DFT results

Compound & Space group & System & Theory & Remark & Result & observed \\
\hline
Eu$_3$Tl$_2$ intermetallic & C2/c & - & r2SCAN+rVV10 & - & energy of formation -0.45 eV per atom & - \\
La$_2$AgZn intermetallic & P4/mmm & - & DFT (r2SCAN) & - & shear modulus 20.9 GPa; Young's modulus 55.2 GPa; Poisson ratio 0.32; density 6.92 g/cm³; hydrostatic bulk modulus 49.7 GPa; universal anisotropy index 1.0 & - \\
MgBe2S3 & Cc & - & DFT (r2SCAN) & - & largest Pockels coefficient 0.78 pm/V; largest n3r 7.61 pm/V; largest n3r over the permittivity along the field 1.01 pm/V & - \\
rubidium gold niobium sulfide Rb$_2$AuNbS$_4$ & Fddd & - & r2SCAN+rVV10 & - & distance to the next valence band 0.35 eV & - \\
PtSeS/PtSTe heterobilayer & - & - & r2SCAN+rVV10 with HSE06 band edges & - & electron barrier from the lower sheet into the upper -0.519 eV & - \\
CdSe$_3$TeZn$_3$ & R3m & - & DFT (PBEsol) & - & elastic Debye temperature 231.4 K & - \\
Y$_3$Ir$_2$ intermetallic & I4/mcm & (110) surface plane, Ir termination above Y (out of YIr$_2$) and 2 Ir & DFT (r2SCAN) & - & work function 2.84 eV & - \\
cubic niobium-tin & - & (110) surface plane, Nb termination above Nb and Nb & DFT (r2SCAN) & - & work function 3.61 eV & - \\
ScAu$_6$Zn$_5$ intermetallic & Cmmm & - & DFT (r2SCAN) & - & resistivity times mean free path along worst axis 15.1 ×10⁻¹⁶ Ω m² & - \\
elpasolite Rb$_{2}$KCuF$_{6}$ & - & - & hybrid DFT (HSE06) & - & calculated least direct gap 4.39 eV & - \\
ordered Cd$_{0.25}$Hg$_{0.75}$Te & Amm2 & - & PET-OMat-S (machine-learned potential) & - & lowest optical phonon at the zone centre (negative if imaginary) 22.17 cm⁻¹ & - \\
potassium nickel selenide K$_2$Ni$_3$Se$_4$ & Fddd & - & r2SCAN shifted to the HSE06 gap & - & refractive index at 589 nm (along a) 3.05; refractive index at 589 nm (along b) 3.05; refractive index at 589 nm (along c) 3.28 & - \\
calcium copper germanide Ca$_2$CuGe$_3$ & P6/mmm & - & DFT (r2SCAN) & - & elastic constant (C11) 172 GPa; elastic constant (C12) 48.5 GPa; elastic constant (C13) 19.3 GPa; elastic constant (C33) 89.6 GPa; elastic constant (C44) 31.1 GPa & - \\
zinc rhenium fluoride ZnReF$_6$ & R-3 & - & TM & - & largest spin moment on one atom 2.482 μB & - \\
N_Ge or N_Si at the SiO$_2$/Si$_{0.75}$Ge$_{0.25}$(001) interface & - & 0.83×10¹⁴ cm⁻² & DFT (r2SCAN) & another sort of site lies lower; an idealized interface; this method failed its lab check & segregation energy (from the interior of Si0.75Ge0.25) -1.56 eV; potential step from the dopant (rise of SiO2's bands against Si0.75Ge0.25's) -0.08 eV & - \\
sodium vanadium oxide NaV$_4$O$_{10}$ & P-1 & - & r2SCAN+U & - & electron density of states mass 16 m_e; effective density of conduction states at 300 K 1.7e+21 per cm³; distance to the next conduction band of its spin 0.00 eV; hole mass 25 m_e; hole density of states mass 10 m_e; effective density of valence states at 300 K 8.4e+20 per cm³ & - \\
Zn4Ta2O9 & P-3c1 & - & DFT (r2SCAN) & - & mean on site force constant (Zn) 133 N/m; mean on site force constant (Ta) 562 N/m; mean on site force constant (O) 216 N/m & - \\
molybdenum manganese silicide Mo$_2$Mn$_3$Si & R-3m & - & DFT (r2SCAN) & - & shear modulus 126 GPa; Young's modulus 304 GPa; Poisson ratio 0.20; density 8.09 g/cm³; hydrostatic bulk modulus 171 GPa; universal anisotropy index 0.04 & - \\
strontium bismuth manganese sulfide Sr$_2$BiMnS$_5$ & Cmc2$_1$ & - & DFT (r2SCAN) & - & bulk over shear modulus 2.32; longitudinal sound speed 4.07 km/s; transverse sound speed 2.13 km/s; mean sound speed 2.38 km/s; Debye temperature 244 K; minimum lattice thermal conductivity 0.55 W/(m K) & - \\
barium niobium molybdenum oxide Ba$_3$Nb$_2$MoO$_9$ & P-3m1 & T = 600 K & r2SCAN+U & - & frequency below which heat is carried (50%) 73 cm-1; frequency below which heat is carried (90%) 261 cm-1 & - \\
strontium lanthanum zinc antimonide SrLaZn$_2$Sb$_2$ & P-3m1 & - & PET-MAD-S 1.6 (machine-learned potential) & - & elastic constant C44 35.39 GPa; Poisson's ratio (Hill average) 0.231; longitudinal speed of sound in a polycrystal 3.827 km/s; transverse speed of sound in a polycrystal 2.265 km/s; elastic Debye temperature 247.8 K & - \\
cesium lithium copper bromide Cs$_2$LiCu$_2$Br$_6$ & C2/m & - & r2SCAN+rVV10 & - & site moments (Cu) 0.29 μB & - \\
cubic potassium tantalate & - & - & HSEsol & - & isotropic shear modulus 141 GPa; isotropic Young's modulus 350 GPa; isotropic Poisson's ratio 0.238; elastic constant C11 494 GPa; elastic constant C12 86.9 GPa; elastic constant C13 86.9 GPa & shear modulus 124 GPa, Young's modulus 316 GPa, Poisson's ratio 0.27, C11 434.4 GPa (cubic perovskite, single crystal, Brillouin scattering), C12 102.7 GPa (cubic perovskite, single crystal, Brillouin scattering) \\
Mg$_2$N$_{15}$Sc$_2$Ti$_5$V$_6$ & C2/m & - & DFT (r2SCAN) & - & volume 9.6 Å³ per atom & - \\